First-principles data

Crystal	Space group	Case	measured	Theory	Remark	Result
Ti3Co2In3	P-62m	-	-	r2SCAN	-	mean atomic volume 16.6 Å3/atom
SrRuO4Cl	P-1, no. 2	-	-	r2SCAN	-	avg. Bader vol. (Sr) 17.3 Å^3; avg. Bader vol. (Ru) 12.4 Å^3; avg. Bader vol. (Cl) 33.0 Å^3; avg. Bader vol. (O) 17.1 Å^3
TmTiO3Cl	C2/m, no. 12	-	-	r2SCAN	-	unsigned quadrupole coupling constant (QCC) of Cl 2.19 MHz; maximum chlorine nuclear quadrupole resonance (NQR) frequency 1.10 MHz
IrCuB	Fdd2, no. 43	-	-	r2SCAN	-	reflectivity at 450 nm 47 %; reflectivity at 550 nm 49 %; reflectivity at 633 nm 50 %; reflectivity at 650 nm 51 %
LaCuMg2S4	Cmcm, no. 63	-	-	r2SCAN + SOC	-	undoped electrical conductivity over relaxation time along the a axis at 900 K 0.00069 ×10¹⁸ per Ω m s; undoped conductivity σ along lattice vector b divided by scattering time τ at 900 K 0.00063 ×10¹⁸ per Ω m s; ratio of c-axis electrical conductivity to relaxation time at 900 K without doping 0.00046 ×10¹⁸ per Ω m s
Fm-3m rhodium (111) covered by P63/mmc Ti2AlC (0001)	-	-	-	r2SCAN+rVV10	-	work of separation 6.04 J m⁻²; shortest film–substrate distance 2.37 Å; contact potential difference (CPD) -0.422 eV
strontium oxide (SrO)	P63mc, no. 186	on the lattice of BaO	unstrained SrO (Fm-3m): highest zone-centre phonon 224.2 cm⁻¹ (TO mode)	r2SCAN	without LO-TO splitting	highest optical phonon frequency at Γ 424 cm⁻¹
palladium (Pd)	-	-	-	vdW-DF-cx	-	near-Fermi-level density of states (DOS, window half-width ≈ 0.4 eV) 1.807 states/eV per atom
Li2LaCeS4	P2/m, no. 10	-	-	r2SCAN	-	net spin moment 0.12 Bohr magnetons per atom
LiBC4As4	P-43m	-	-	PBEsol	-	computed minimum direct energy gap 2.616 eV
NaYTl2Cl6	R-3	-	-	r2SCAN+SOC	-	computed band gap Eg 4.41 eV
β-B2O3	Cmc21	-	-	r2SCAN	-	VB1–VB2 splitting 0.00 eV
MoPtNi2	Pmm2, no. 25	-	-	MACE-MPA-0 (machine-learned potential)	-	mean atomic volume 13.2 Å3/atom
I-42d copper aluminum ditelluride (110) covered by Immm RbO (011), lattice match 2	-	-	-	r2SCAN+rVV10	-	work of separation 0.272 J m⁻²; shortest film–substrate distance 3.43 Å; interfacial dipole -2.32 eV
MgIn5S8	R-3m, no. 166	-	-	r2SCAN	-	bulk modulus B 68 GPa
C4H16Cl2N8NiS4	I4, no. 79	-	-	r2SCAN+rVV10	-	energy above hull (E_hull) 67 meV/atom; cohesive energy of the solid 3.96 eV per atom; density ρ 1.81 g/cc
CaPt5	P6/mmm, no. 191	-	-	r2SCAN	without LO-TO splitting	highest optical phonon frequency at Γ 229 cm⁻¹
KAuNpTe3	Cmcm, no. 63	-	-	r2SCAN+rVV10	-	net spin moment 0.00 Bohr magnetons per atom
FeAlTiO5	Cmc21, no. 36	-	-	r2SCAN+U and HSE06	-	C11 348 GPa; C12 167 GPa; C13 138 GPa; C22 338 GPa; C23 101 GPa; C33 326 GPa
scandium dioxide (ScO2)	C2/m, no. 12	-	-	HSE06	-	cell parameter a 6.552 Å; b-axis lattice constant 3.364 Å; c lattice constant 5.742 Å; density ρ 4.060 g/cc; average nearest-neighbor distance 1.882 Å; β angle of the conventional unit cell 95.73 °
TaCo3B2	Imma, no. 74	-	-	r2SCAN	metallic, and in good metals electrons carry most of the heat	K/μ 1.67; speed of sound (longitudinal) 6.90 km s⁻¹; shear wave velocity 3.98 km s⁻¹; Debye sound velocity vD 4.42 km s⁻¹; Debye characteristic temperature 619 K; minimum lattice thermal conductivity 1.8 W m-1 K-1
Na2CdSiSe4	I-42m, no. 121	(001) surface, 9.9 Å film	-	HISS	-	computed minimum direct energy gap 0.907 eV
Pd6AgBi2	C2/m, no. 12	-	-	r2SCAN	-	N(EF) with SOC 0.41 per eV per atom
Fm-3m rubidium oxide (111)/F-43m aluminum arsenide (111)A heterojunction	-	-	-	r2SCAN+rVV10 with HSE06 band edges	-	valence band offset (Rb2O relative to AlAs) 0.904 eV; conduction band offset (Rb2O relative to AlAs) 1.67 eV